Computed values

| formula | symmetry | case | functional | remark | result | experiment |
|---|---|---|---|---|---|---|
| alpha-YbAlB4 | - | - | DFT-r2SCAN | - | real part of the dielectric function at 633 nm 0.59; imaginary relative permittivity (2nk) at 633 nm 11 | - |
| Ca2RhGe2 | No. 127 | - | DFT-r2SCAN | - | interband contribution to ε_2 at 0.5 eV 12; interband contribution to ε_2 at 0.75 eV 17; interband contribution to ε_2 at 1 eV 20; interband contribution to ε_2 at 1.25 eV 16; interband contribution to ε_2 at 1.5 eV 15; interband contribution to ε_2 at 2 eV 20 | - |
| Y3Cu4Si4 | Immm | - | DFT-r2SCAN | - | formation energy from the elements -0.68 eV per atom | - |
| Nb7Ru | No. 139 | (100) surface plane, 4.6 Å thick | HSE12s | - | density of states within about 0.2 eV of the Fermi energy 1.095 states/eV per atom | - |
| Fe4Rh4Ni5 | P-1 | - | DFT-PBEsol | - | unit-cell parameter a 3.637 Å; b-axis lattice constant 6.746 Å; lattice parameter c 6.746 Å | - |
| La2Zn5Al3 | Ibam | - | DFT-r2SCAN | - | average Bader charge of La 1.43 e; average Bader charge of Zn -0.91 e; average Bader charge of Al 0.56 e | - |
| BaAg2GeTe3S | No. 1 | - | DFT-r2SCAN | - | r2SCAN band gap before spin-orbit correction 0.25 eV | - |
| C4H11N9O8 | No. 2 | - | r2SCAN+rVV10 | - | density of states effective mass for electrons 13 m_e; effective density of states for electrons at T = 300 K 1.2e+21 per cm³; ΔE to next CB 0.01 eV; effective hole mass 8.1 m_e; valence-band density-of-states effective mass 6.9 m_e; N_V (300 K) 4.6e+20 per cm³ | - |
| FeCo2Sb | No. 139 | - | DFT-PBEsol | - | density of states within about 0.2 eV of the Fermi energy 1.007 states/eV per atom; average v_F 2.643 10⁵ m/s; near-E_F spin polarization -48.72 %; G_H 61.24 GPa; E_VRH 165.1 GPa; elastic stiffness constant C11 249.4 GPa | - |
| RbAuSe2S | C2/c | - | r2SCAN+rVV10 | - | conduction-band effective mass 1.10 m_e | - |
| michenerite (BiPdTe) | - | (111) surface plane, outermost layer half a plane of Bi, subsurface 3 Te | r2SCAN+rVV10 | - | WF 4.64 eV | - |
| TiPd2Pt5 | Pbam | - | DFT-r2SCAN | - | bulk resistivity times mean free path along the axis where the product is largest 23.8 ×10⁻¹⁶ Ω m² | - |
| K3BN2 | No. 167 | - | DFT-r2SCAN | - | B NQCC (absolute value) 3.36 MHz; highest-frequency B NQR line 1.68 MHz; principal EFG component V_zz at the N site -1.25 ×10²¹ V/m²; EFG asymmetry (N) 0.00; N NQCC (absolute value) 0.616 MHz; highest-frequency N NQR line 0.462 MHz | - |
| CaYPt2P2 | No. 164 | - | DFT-r2SCAN | - | N(E_F) including spin-orbit coupling 0.20 per eV per atom; E_coh with spin-orbit coupling 5.26 eV per atom | - |
| Pd3Au2AgIn2 | No. 160 | - | DFT-r2SCAN | - | density of states within about 0.2 eV of the Fermi energy 0.336 states/eV per atom | - |
| PuAuSbH | No. 129 | - | DFT-HSE06 | - | calculated E_gap 0.00 eV | - |
| Ca3IrAl3Si2 | - | slab cut parallel to the (10-10) plane, slab thickness of about 12 Å, indexed in the ordered cell, Ca atoms nearest the surface replaced with Mg | v2-sregTM | - | WF 4.07 eV | - |
| Ca3As2P | P-62m | - | HSE06 + SOC | - | intrinsic conductivity normalised by the relaxation time τ at 300 K 0.0017 ×10¹⁸ per Ω m s; intrinsic conductivity normalised by the relaxation time τ at 600 K 0.18 ×10¹⁸ per Ω m s; intrinsic conductivity normalised by the relaxation time τ at 900 K 1.2 ×10¹⁸ per Ω m s | - |
| hafnium(IV) silicate | No. 141 | (F(O) + P(Si)) complex | DFT-r2SCAN | the host may rearrange around F_O(-1); some electrons of P_Si(-3) may be the host's own | binding energy (positive means attraction) for F(O)^{-} + P(Si)^{3-} → (F(O)–P(Si))^{4-} 1.64 eV | - |
| AuGeS | No. 38 | - | DFT-r2SCAN | - | light transmittance τ_v of a 10 nm layer 51 %; hyperbolic spectral bandwidth Δ(ħω) 0.54 eV; mean imaginary part of the interband dielectric function from 800 to 2500 nm 3.2 | - |
| La6UO12 | No. 148 | - | DFT-r2SCAN | - | mean atomic volume 16.7 A^3/atom | volume = 16.62 Å³/atom (diffraction) |
| Sc4SnC2Te | P-6m2 | - | DFT-r2SCAN | - | average Bader charge of Sc 1.67 e; average Bader charge of Sn -1.10 e; average Bader charge of C -2.24 e; average Bader charge of Te -1.09 e | - |
| BaO(100) with an YZn(100) overlayer | - | - | r2SCAN+rVV10 | - | shortest film–substrate distance 1.98 Å; interfacial dipole shift 3.06 eV | - |
| Mo4Fe2C | No. 227 | - | r2SCAN + SOC | - | orbital moment of Fe for a-axis magnetisation 0.064 μ_B | - |
| LiLa2TaO6 | P21/c | - | PBE0 | - | formation energy from the elements -3.26 eV per atom | - |
| CuZr2(AsO4)3 | No. 167 | - | DFT-r2SCAN | - | K_0 93 GPa | - |
| Nd2HfS5 | No. 62 | - | DFT-r2SCAN | - | formation energy from the elements -2.20 eV per atom | - |
| TiTeH2 | No. 166 | - | rVV10 | - | lowest zone-center optical phonon frequency (negative if imaginary) 46.78 cm-1 | - |
| CaSb2O6(11-20) with a Mo(110) overlayer | - | - | r2SCAN+rVV10 | - | shortest film–substrate distance 2.02 Å; interfacial dipole shift -0.17 eV | - |
| SrAgAl2 | No. 160 | - | DFT-r2SCAN | - | real part of the dielectric function at 633 nm -2.8; imaginary relative permittivity (2nk) at 633 nm 10 | - |
| C8H8Cu2N8 | No. 14 | electron self-trapping | r2SCAN+rVV10 | - | self-trapping energy 0.22 eV; energy level below the conduction band minimum 1.07 eV; structural distortion energy ΔE_dist 0.85 eV | - |
| Mn3Ga4 | No. 166 | (0001) surface plane, 13.0 Å thick | DFT-HSE06 | - | density of states within about 0.2 eV of the Fermi energy 0.322 states/eV per atom; near-E_F spin polarization 4.57 %; highest spin magnetic moment among all atomic sites 3.919 μ_B | - |